Values from experiment

composition & method & cell volume [Å³] \\
\hline
RbNiF3 (3C perovskite, Pm-3m, Z = 1, X-ray diffraction) & experiment & 67.42 \\
SiO2 (β-cristobalite, Fd-3m, 24 atoms per cell, cubic high-temperature form) & experiment & 364 \\
KNaNbOF5 (P4/nmm, Z = 2, single crystal, 100 K, single-crystal X-ray diffraction) & experiment & 297.7 \\
KRb2MnF6 (I4/mmm, Z = 2, subcell; extra reflections indicate a superstructure, X-ray powder diffraction) & experiment & 341 \\
AuGa2 (Fm-3m, Z = 4) & experiment & 224.3 \\
CeCuGe (P63/mmc, Z = 2, diffraction) & experiment & 126.9 \\
CsCl (Fm-3m, Z = 4, diffraction) & experiment & 345.9 \\
CeAuBi2 (tetragonal P4/nmm, P4/nmm, 8 atoms per cell, single crystal, 300 K, single-crystal x-ray diffraction) & experiment & 212 \\
Po (simple cubic, room-temperature form, Pm-3m, 1 atom) & experiment & 37.6 \\
Ca5(PO4)3Cl (apatite, P63/m, Z = 2, single crystal) & experiment & 543 \\
ScRh (Pm-3m, 2 atoms per cell, experimental lattice constant quoted from earlier work) & experiment & 32.95 \\
ThB2Ru3 (P6/mmm, Z = 1, diffraction) & experiment & 81.25 \\
Pd3Yb (Pm-3m, 4 atoms per cell, 296 K, X-ray diffraction) & experiment & 65.2 \\
NaMnCrF6 (P321, 27 atoms per cell, diffraction) & experiment & 350.4 \\
As2Pb3O8 (P21/c, 26 atoms per cell, diffraction) & experiment & 391.1 \\
InP2H18C6Cl3 (Pnma, 120 atoms per cell, diffraction) & experiment & 1549 \\
HgC4N3H5Cl2 (P21/m, Z = 2, 294 K, diffraction) & experiment & 380.6 \\
Yb (Fm-3m, 4 atoms per cell, diffraction) & experiment & 165.1 \\
ThO (cubic, Fm-3m, Z = 4) & experiment & 149 \\
PH8C5SNO3 (P21/c, 76 atoms per cell, 180 K, diffraction) & experiment & 795.6 \\
EuFe2As2 (I4/mmm, 10 atoms per cell, diffraction) & experiment & 185 \\
PH6NO4 (P212121, Z = 4, diffraction) & experiment & 424.6 \\
Ti2AlC (H phase, Cr2AlC type, P63/mmc, Z = 2) & experiment & 110.4 \\
Cs2PO3F (Pnma, Z = 4, 240 K, X-ray diffraction) & experiment & 585.1 \\